First-principles data

Task: estimate the r2SCAN+rVV10 result for Gd2GeBr2 [No. 164].
Answer: ΔE to next VB (same spin) 0.01 eV

Q: What does the free ion's multiplets give for U(HPO3)2 [No. 164]?
A: The effective magnetic moment of the free f ion at 300 K is 3.7 μ_B.

Q: What does r2SCAN+rVV10 give for BaSe2 [No. 15]?
A: The elastic constant C46 is 3.8 GPa.

Q: What does r2SCAN give for YNi4Zn2 [No. 139]?
A: The Fermi-level density of states is 0.66 per eV per atom.

Q: What does r2SCAN give for Sc15Ta16SbO64 [C2]?
A: The magnetic moment per atom is 0.0 μ_B/atom.

Task: estimate the r2SCAN result for In5Sn2Bi [No. 55].
Answer: Fermi-level DOS including spin-orbit effects 0.42 per eV per atom

Q: What does r2SCAN+U give for NaMgFe(SO4)3 [No. 148]?
A: The calculated bandgap energy is 2.4 eV.

Q: What does HSE06 give for PaSiO4F [No. 12]?
A: The calculated smallest direct gap is 4.64 eV, the calculated SOC-corrected band gap is 4.53 eV and the calculated lowest direct energy gap with spin–orbit effects is 4.56 eV.

Q: What does rev-vdW-DF2 give for As2Se3 [No. 62]?
A: The heat of formation is -0.1 eV per atom.
When As2Se3 (P21/c) is measured, the formation enthalpy is -85.9 kJ/mol (at 298 K, by fluorine combustion calorimetry).

Task: estimate the r2SCAN result for Li4Sn3O8 [No. 166].
Answer: electric field gradient (EFG) V_zz at tin nuclei 11.1 ×10²¹ V/m² and EFG asymmetry parameter η at the Sn site 0.09

Task: estimate the r2SCAN result for CaMgAg4 [C2/m].
Answer: bare conduction-electron plasma energy E_p 6.10 eV, minimum unscreened plasma energy over polarizations 5.67 eV, ħω of the lowest plasmon 9.20 eV, negative of the ratio of the real to the imaginary part of the permittivity at 633 nm 1.8, solar absorptance of an opaque sample 22 % and visible light transmittance of a 10 nm film 41 %

Task: estimate the r2SCAN with HSE06 band edges result for a vacant O site in 6H-perovskite Ba3MgSb2O9 (Wyckoff position 6h (0.52, 0.04, 0.25), at the chemical potential limit most favourable to the defect).
Answer: defect formation energy ΔH_D,q (q = +2, E_F = E_V) -3.42 eV, defect formation energy ΔH_D,q (q = +1, E_F = E_V) -0.86 eV, defect formation energy ΔH_D,q (q = 0, E_F = E_V) 1.77 eV, defect formation energy ΔH_D,q (q = -1, E_F = E_V) 5.81 eV and defect formation energy ΔH_D,q (q = -2, E_F = E_V) 9.94 eV

Task: estimate the r2SCAN result for inverse spinel Mg2SnO4 [No. 74].
Answer: cell volume per atom 12 Å3/atom

Task: estimate the r2SCAN result for La2Pd9Ga [No. 65].
Answer: volume-normalised absorption cross-section of a small spherical particle in water over 400–700 nm 16 μm²/μm³ and volume-normalised absorption cross-section of a small spherical particle in water over 700–1350 nm 4.3 μm²/μm³

Task: estimate the MACE-MPA-0 (machine-learned potential) result for CrTi3C2N2 [No. 187].
Answer: heat of formation -0.7 eV per atom

Task: estimate the HSE06+SOC result for n-type conduction in CdC4N2H4Cl2 [No. 12].
Answer: 300 K Seebeck coefficient when doped to 1e+18 carriers per cubic centimeter -565 μV/K, 300 K Seebeck coefficient when doped to 1e+19 carriers per cubic centimeter -368 μV/K, 300 K Seebeck coefficient when doped to 1e+20 carriers per cubic centimeter -182 μV/K and 300 K Seebeck coefficient when doped to 1e+21 carriers per cubic centimeter -50 μV/K

Q: What does PBEsol give for Li2BaP2 [No. 139]?
A: The elastic stiffness c44 is 48.86 GPa, the ν_VRH is 0.156, the longitudinal acoustic velocity (polycrystalline average) is 5.322 km s⁻¹, the S-wave velocity of the polycrystalline material is 3.398 km s⁻¹ and the θ_D^el is 414.4 K.

Q: What does r2SCAN+U give for RbCeBr3 [No. 62]?
A: The heat of formation is -2.0 eV per atom.

Q: What does r2SCAN give for Sr2Ti2As2OF2(101) surface [No. 139] (Sr termination above F, from the bulk band edges)?
A: The surface ionization energy is 2.8 eV.

Q: What does r2SCAN give for monoclinic AgO (300 K)?
A: The a-axis lattice thermal conductivity is 7.0 W/(m K), the lattice thermal conductivity along the b axis is 5.3 W/(m K) and the phonon thermal conductivity parallel to c is 8.4 W/(m K).

Q: What does r2SCAN give for Ba3Pd2Zn4 [C2/m]?
A: The electric field gradient (EFG) V_zz at palladium nuclei is -7.03 ×10²¹ V/m², the EFG asymmetry parameter η at the Pd site is 0.96, the Pd quadrupolar coupling constant C_Q (absolute value) is 112 MHz and the highest nuclear quadrupole resonance frequency of palladium is 29.9 MHz.

Task: estimate the r2SCAN result for Ce5PuN6 [No. 12].
Answer: NN Pu–N separation 2.49 Å and NN Ce–N separation 2.51 Å

Task: estimate the r2SCAN result for Sr2CaTeO6 [R-3].
Answer: electric field gradient (EFG) V_zz at strontium nuclei 4.87 ×10²¹ V/m², EFG asymmetry parameter η at the Sr site 0.00, Sr quadrupolar coupling constant C_Q (absolute value) 36.0 MHz, highest nuclear quadrupole resonance frequency of strontium 5.99 MHz, electric field gradient (EFG) V_zz at calcium nuclei 1.23 ×10²¹ V/m² and EFG asymmetry parameter η at the Ca site 0.00

Q: What does HSE06+SOC give for BaTe2 [No. 62]?
A: The intrinsic Seebeck coefficient at 600 K with DOS scattering is -346 μV/K and the intrinsic Seebeck coefficient at 900 K with DOS scattering is -273 μV/K.